DFT results

Rb2NaTiF6 in Immm
functional: r2SCAN+U
ρ_calc: 3.84 g/cm^3

monoclinic Ge₃Se₄ in C2/m, no. 12
functional: r2SCAN+rVV10
ρ_calc: 4.71 g/cm^3
energy relative to competing phases: 32 meV per atom
E_coh per atom: 3.52 eV atom⁻¹

triclinic BaCr₂Te₄ in P-1, no. 2
functional: r²SCAN
ρ_calc: 5.58 g/cm^3
energy relative to competing phases: 70 meV per atom
E_coh per atom: 3.45 eV atom⁻¹
density of states at the Fermi level: 0.16 per eV per atom

Cu2ZnO4 in Fd-3m
functional: r²SCAN
ρ_calc: 5.996 g/cm^3
average nearest-neighbor distance ⟨d_NN⟩: 1.960 Å
lattice constant a: 8.282 Å
shortest Cu nearest-neighbor distance: 1.984 Å

orthorhombic Ir₂Pd₂CoNi₃Si₄ in Pmm2, no. 25
functional: r²SCAN
ρ_calc: 10.61 g/cm^3
average nearest-neighbor distance ⟨d_NN⟩: 2.314 Å
lattice constant a: 3.502 Å
unit-cell edge length b: 7.005 Å
c-axis length: 6.029 Å

Sr2PtHfO6 in P21/c
functional: r²SCAN
ρ_calc: 8.27 g/cm^3
energy relative to competing phases: -16 meV per atom
E_coh per atom: 5.97 eV atom⁻¹

Mo3C2 in C2/m
functional: DFT-LDA
ρ_calc: 9.24 g/cm^3
energy relative to competing phases: 96 meV per atom
density of states at the Fermi level: 0.57 per eV per atom

WMo2N in P21/m
functional: r²SCAN
ρ_calc: 12.50 g/cm^3
energy relative to competing phases: 37 meV per atom
E_coh per atom: 6.24 eV atom⁻¹
density of states at the Fermi level: 0.42 per eV per atom

orthorhombic MoPd₂ in Immm, no. 71
functional: r²SCAN
ρ_calc: 11.55 g/cm^3
energy relative to competing phases: -11 meV per atom
E_coh per atom: 4.69 eV atom⁻¹
density of states at the Fermi level: 0.67 per eV per atom

monoclinic Bi₄InSe₇ in C2/m, no. 12
functional: r2SCAN+rVV10
ρ_calc: 7.38 g/cm^3
energy relative to competing phases: 58 meV per atom
E_coh per atom: 3.07 eV atom⁻¹
density of states at the Fermi level: 0.53 per eV per atom

amorphous In13Se87
functional: r2SCAN+rVV10
volumetric mass density: 4.666 g/cm^3
elastic modulus (E): 16.414 GPa
mean coordination number: 2.522
mean bond length: 2.512 Å
formation energy E_f: -0.100 eV atom⁻¹

monoclinic LaNb₂O₆ in C2/m, no. 12
functional: r²SCAN
ρ_calc: 5.45 g/cm^3
energy relative to competing phases: 70 meV per atom
E_coh per atom: 6.90 eV atom⁻¹
density of states at the Fermi level: 0.08 per eV per atom

Mg3Ta3Au4 in P4/mmm
functional: r²SCAN
ρ_calc: 13.14 g/cm^3
energy relative to competing phases: 42 meV per atom
E_coh per atom: 4.64 eV atom⁻¹
density of states at the Fermi level: 0.40 per eV per atom

orthorhombic ordered Na₀.₅Li₀.₅N₃ in Pnma, no. 62
functional: r2SCAN+rVV10
ρ_calc: 1.82 g/cm^3
energy relative to competing phases: 49 meV per atom
E_coh per atom: 4.11 eV atom⁻¹

amorphous Si₀.₅₅Mg₀.₂₅Ta₀.₁₁Ti₀.₀₉O₁.₈₀₅
functional: a learned potential
volumetric mass density: 3.162 g/cm^3
number density n: 71.524 atoms/nm³
average cation coordination number: 4.428

triclinic ordered NaAuBaTe₁.₅Se₀.₅ in P1, no. 1
functional: r²SCAN
ρ_calc: 5.659 g/cm^3
average nearest-neighbor distance ⟨d_NN⟩: 2.793 Å
lattice constant a: 5.242 Å
unit-cell edge length b: 7.809 Å
c-axis length: 8.748 Å
mean nearest-neighbour distance of Se: 2.437 Å

LiCuTe in F-43m
functional: r2SCAN+rVV10
ρ_calc: 5.88 g/cm^3
energy relative to competing phases: 14 meV per atom
E_coh per atom: 3.35 eV atom⁻¹

monoclinic SrPbDyTaO₆ in P2₁/c, no. 14
functional: r²SCAN
ρ_calc: 8.46 g/cm^3

URu2Si2 in I4/mmm
functional: GGA-PBEsol
remark: not the ground state
ρ_calc: 10.42 g/cm^3
average nearest-neighbor distance ⟨d_NN⟩: 2.514 Å
lattice constant a: 4.089 Å
c-axis length: 9.461 Å
average nearest-neighbor distance at the 4-coordinate Ru site: 2.362 Å
experimental value: density 10.1 g/cm³ (body-centred tetragonal), a = 4.196, c = 9.745 Å (diffraction)

tetragonal Tl₂SnSe₅ in I4/mcm, no. 140
functional: r2SCAN+rVV10
ρ_calc: 6.98 g/cm^3
energy relative to competing phases: 22 meV per atom
E_coh per atom: 3.05 eV atom⁻¹

trigonal NbGa₃B₂ in P-3m1, no. 164
functional: r²SCAN
ρ_calc: 6.29 g/cm^3
energy relative to competing phases: 224 meV per atom
E_coh per atom: 4.71 eV atom⁻¹
density of states at the Fermi level: 0.33 per eV per atom

cubic AlTi₇N₈ in Fm-3m, no. 225
functional: GGA-PBEsol
ρ_calc: 5.36 g/cm^3
energy relative to competing phases: 61 meV per atom
density of states at the Fermi level: 0.41 per eV per atom

amorphous Si65Al30Ca5 oxynitride with 52% N
functional: r2SCAN+rVV10
remark: a learned potential made the glass
density d: 2.89 g/cm^3

MgNiZrO4 in Pmma
functional: r2SCAN+U
ρ_calc: 4.93 g/cm^3
energy relative to competing phases: 58 meV per atom

trigonal Cu₄ScSe₄ in P-3m1, no. 164
functional: r²SCAN
ρ_calc: 5.95 g/cm^3
energy relative to competing phases: 65 meV per atom
E_coh per atom: 3.92 eV atom⁻¹
density of states at the Fermi level: 0.34 per eV per atom

B2 YCu
functional: r2SCAN+rVV10
ρ_calc: 6.18 g/cm^3
energy relative to competing phases: 17 meV per atom
E_coh per atom: 4.45 eV atom⁻¹
density of states at the Fermi level: 0.53 per eV per atom

CaMg4Cu2 in P42/mnm
functional: r²SCAN
ρ_calc: 3.00 g/cm^3
energy relative to competing phases: 58 meV per atom
E_coh per atom: 2.45 eV atom⁻¹
density of states at the Fermi level: 0.39 per eV per atom

tetragonal NaGaS₂ in I-42d, no. 122
functional: r²SCAN
ρ_calc: 2.87 g/cm^3
E_coh per atom: 3.58 eV atom⁻¹

orthorhombic BaMgVF₆ in Pbcn, no. 60
functional: r2SCAN+U
ρ_calc: 4.45 g/cm^3
energy relative to competing phases: 15 meV per atom

triclinic Cu₆B₁₂O₂₅ in P1, no. 1
functional: r2SCAN+U
ρ_calc: 3.98 g/cm^3
energy relative to competing phases: 62 meV per atom

cubic W₃Ni₂N in P4₁32, no. 213
functional: r²SCAN
ρ_calc: 15.60 g/cm^3
energy relative to competing phases: -1 meV per atom
E_coh per atom: 6.52 eV atom⁻¹
density of states at the Fermi level: 0.39 per eV per atom

tetragonal FeNi₈ in I4/mmm, no. 139
functional: r²SCAN
ρ_calc: 9.13 g/cm^3
energy relative to competing phases: -3 meV per atom
E_coh per atom: 4.71 eV atom⁻¹
density of states at the Fermi level: 0.64 per eV per atom